Calculated properties

* K2MgTiS4 (P2): r2SCAN enthalpy of formation -1.54 eV per atom
* GaBP2 (P-4m2): PBEsol lowest zone-centre optic mode frequency (negative when imaginary) 161.9 1/cm, directionally averaged lattice thermal conductivity κ_L at 300 K 79.23 W/(m·K), phonon thermal conductivity perpendicular to the c-axis at 300 K 88.38 W/(m·K), κ_L,c(300 K) 60.92 W/(m·K), average lattice thermal conductivity of the isotopically pure crystal at 300 K 86.74 W/(m·K)
* Nb8Li3Na5O24 (Pm): r2SCAN mass per unit volume 4.55 g/cm3, energy relative to the most stable decomposition products 30 meV/atom, E_coh per atom 5.98 eV per atom
* TiVC (R3m): r2SCAN+SOC (remark: doubtful: it includes the strain energy of another functional's geometry) enthalpy of formation -0.63 eV per atom
* AgLiTe (P4/nmm): HSEsol total magnetic moment per atom 0.00 Bohr magnetons per atom
* marcasite iron disulfide (Pnnm): LDA (remark: doubtful) orientationally averaged effective hole mass (harmonic average) 0.737 m_0
* Ba4BiAsO (I4mm): r2SCAN+rVV10 total magnetic moment per atom 0.00 Bohr magnetons per atom
* FeLiF4 (P-421m): PBE+U mass per unit volume 3.36 g/cm3
* rhenium (Fm-3m): PBEsol electron-phonon coupling constant λ 0.853, electronic mean free path ℓ at 300 K 4.437 nm; vs lab value: Re (phase not stated): electron–phonon coupling constant 0.46 (empirical, from tunnelling, Tc and specific heat)
* PaCoAsH2 (P-6m2): r2SCAN mass per unit volume 10.33 g/cm3, energy relative to the most stable decomposition products 87 meV/atom, E_coh per atom 4.21 eV per atom, density of states at the Fermi level 0.44 per eV per atom
* HfNbC2 (R-3m): r2SCAN lowest zone-centre optic mode frequency (negative when imaginary) 143.8 1/cm
* PtK2H4 (P42/mnm): r2SCAN+rVV10 total magnetic moment per atom 0.00 Bohr magnetons per atom
* SrK2O2 (P-3m1): r2SCAN+rVV10 enthalpy of formation -1.85 eV per atom
* Fe12Th (P6/mmm): r2SCAN enthalpy of formation 0.10 eV per atom
* AlCu2Li (Fm-3m), on the lattice of LiAg2Al: PET-OMAD-S (machine-learned potential) incompressibility 34 GPa
* lithium arsenate (I-42m): PBE atomic volume 10.8 Å3/atom
* K2PH2 (Cm): PBEsol computed VBM–CBM gap 1.57 eV
* IBr5Cl4 (I4): rev-vdW-DF2 mass per unit volume 3.18 g/cm3, energy relative to the most stable decomposition products 163 meV/atom, density of states at the Fermi level 0.86 per eV per atom
* Na2LiSbO4 (P-6m2): revPBE atomic volume 14.4 Å3/atom
* TiIrAl2 (I-4m2), on the lattice of TiAgAl2: PBE density of states N(E) averaged over approximately E_F ± 0.2 eV 0.625 states/eV per atom, mean carrier speed at the Fermi energy 3.524 10⁵ m/s
* TaRb3Te4 (I-43m): HSE06 computed VBM–CBM gap 2.02 eV
* thallium metavanadate (R-3): r2SCAN+rVV10 atomic volume 15.6 Å3/atom
* AgYS2 (I41md): r2SCAN (remark: without LO-TO splitting) maximum zone-center phonon frequency (no LO-TO splitting) 298 1/cm
* TiNiAl (P4122): r2SCAN incompressibility 150 GPa
* CsTi4Sb12 (Im-3), double counting: fixed, kelvin: 600: PBEsol+DMFT at 600 K with a fixed double counting magnetic-ion PDOS normalized to the total DOS at the poorer DMFT gap edge (0 when the gap is absent or determined by a wide band) 0.0 %
* AlB2N2P (I-4m2), +2.4% biaxial strain in the (001) plane, other dimensions held: r2SCAN average electron effective mass 0.37 m_0
* Na3PO4 (Cmcm): r2SCAN+rVV10 static relative permittivity 4.4
* AuRbSe2 (P4/mbm): r2SCAN+rVV10 incompressibility 27 GPa
* IrAuF8 (P-421m): PBE atomic volume 20.4 Å3/atom
* BiCuW2O8 (P-1): HSE06 computed direct band gap 2.61 eV, mass per unit volume 7.88 g/cm3, energy relative to the most stable decomposition products 17 meV/atom; vs lab value: smallest direct gap 1.95 eV (triclinic, powder, UV-vis absorption)
* Be2ZnN2 (I4/mmm): r2SCAN mass per unit volume 3.68 g/cm3, E_coh per atom 4.53 eV per atom
* MgLa2Si2Te2 (P-3m1): r2SCAN intrinsic resistivity at 300 K 40.2 μΩ·cm